formula	symmetry	case	method	result	measured
polar corundum gallium ferrite	-	-	r²SCAN+U, at 0 K, by one route	spontaneous polarisation 110.9 μC/cm2	-
SiAsH	Cmc2_1	-	r²SCAN+rVV10	minimum directional electron effective mass 0.16 m_0; m*e along the heaviest axis 1.76 m_0; electron density-of-states effective mass 0.87 m_0; energy of the next band above the CBM at the same k-point, relative to the CBM 0.79 eV; minimum interband spacing to the next-higher band over near-edge electron states 0.42 eV; minimum eigenvalue of the hole effective-mass tensor 0.83 m_0	-
half-Heusler titanium cobalt antimonide	F-43m	-	PET-OMat-S+D3(BJ) (machine-learned potential)	cell volume per atom 16.4 Å^3/atom	-
cubic strontium fluoride	Fm-3m	-	r²SCAN0	calculated bandgap 10.22 eV	-
YAg2In	Fm-3m	-	PBEsol with the coupling to phonons	Sommerfeld coefficient 4.96 mJ/(mol K²)	-
fcc Ir	Fm-3m	-	DFT (PBE)	ρ 22.02 g cm⁻³; mean nearest-neighbour (NN) spacing 2.737 Å; lattice parameter a 3.870 Å; average nearest-neighbor distance at the 12-coordinate Ir site 2.737 Å	density 22.5 g/cm³ (given as specific gravity), a = 3.84 Å
α-alane (aluminum hydride)	-	at 6 GPa	GW (G₀W₀@PBE)	calculated bandgap 4.71 eV	AlH3 (R-3c) at ambient pressure: optical gap 3.72 eV (powder, UV-vis diffuse reflectance absorption edge)
ZrSiC2	P3m1	+2.4% [11-20] uniaxial strain	HSE06@PBE	calculated bandgap 1.72 eV	-
Ba(OH)F·H2O	Pm	-	r²SCAN+rVV10	net spin moment 0.00 μ_B/atom	-
MgPd3H	Pm-3m	-	DFT (r2SCAN)	maximum phonon frequency ω_max at the Gamma point (no NAC) 421 cm^-1; lowest optical phonon frequency 119 cm^-1; H Einstein frequency (other atoms held fixed) 411 cm^-1	-
Mg2Sb	Fm-3m	-	DFT (PBEsol)	cell volume per atom 26.8 Å^3/atom	-
ZrMoSi2	R-3m	-	PBEsol+SOC	D(E) averaged from about 0.2 eV below to about 0.2 eV above EF 0.637 states/eV per atom; average band velocity magnitude at EF 3.462 10⁵ m/s	-